Simulation summary

## MgAgAs in F-43m, cubic
HSEsol results
volume: 20.2 Å³/atom
experimental value: volume 20.25 Å³/atom (diffraction)

## CaMn$_{2}$P$_{2}$ in P-3m1, trigonal
HSE06 results
theoretical least direct gap: 2.06 eV

## Sn$_{2}$GeSSe$_{5}$, substitutional indium on the tin site (In$_{Sn}$) (next to 2 S and 4 Se) in a sheet, 7.14% In
r²SCAN+rVV10 results
largest spin moment on one atom: 0.180 μB

## Ag$_{4}$AuSbTe$_{4}$ in Cmc2$_{1}$, orthorhombic
r²SCAN+rVV10 results
net moment: 0.00 μB/atom

## YbIrIn$_{5}$ in P4/mmm, tetragonal
r²SCAN results
energy of formation: -0.46 eV/atom

## WSe$_{2}$, two-dimensional (2D) nanosheet, two layers, turned 180°, Se over W
LDA results
binding energy of the two layers: 0.217 J/m²

## K$_{2}$Ba in P6$_{3}$/mmc, hexagonal
r²SCAN results
density: 1.66 g/cm³
cohesive energy: 1.14 eV/atom
states at Fermi level: 0.933 per eV per atom

## In$_{2}$AlAs$_{3}$ in P3m1, trigonal
PET-OMAD-S (machine-learned potential) results
elastic constant C44: 23.77 GPa
Poisson's ratio (Hill average): 0.291
Vickers hardness (empirical estimate): 4.179 GPa
longitudinal speed of sound in a polycrystal: 4.316 km/s
transverse speed of sound in a polycrystal: 2.341 km/s
elastic Debye temperature: 261.2 K

## ZnBe$_{2}$S$_{3}$ in Cmc2$_{1}$, orthorhombic
HSE06 results
theoretical least direct gap: 4.93 eV

## LuCu$_{2}$BS$_{4}$ in I-42m, tetragonal
HSEsol results
theoretical band gap: 0.75 eV

## Mn$_{2}$FeCo$_{3}$Sb$_{3}$ in Imm2, orthorhombic
r²SCAN results
density: 8.05 g/cm³
energy above competing phases: 93 meV/atom
cohesive energy: 3.76 eV/atom
states at Fermi level: 0.41 per eV per atom

## LiSbO$_{2}$ in P4mm, tetragonal, two-dimensional (2D) nanosheet, 1 layer
LDA results
theoretical band gap: 1.62 eV

## SrSnS$_{3}$ in Pnma, orthorhombic
r²SCAN results
energy of formation: -1.30 eV/atom

## WSiC$_{2}$ in P-4m2, tetragonal
PET-OMAD-S (machine-learned potential) results
lowest optical phonon at the zone centre (negative if imaginary): 68.38 cm⁻¹

## CsLiO in P21/c
r²SCAN results
theoretical band gap: 2.77 eV

## H$_{2}$Si$_{2}$O$_{3}$ in P6mm, hexagonal
r²SCAN results
energy of formation: -1.90 eV/atom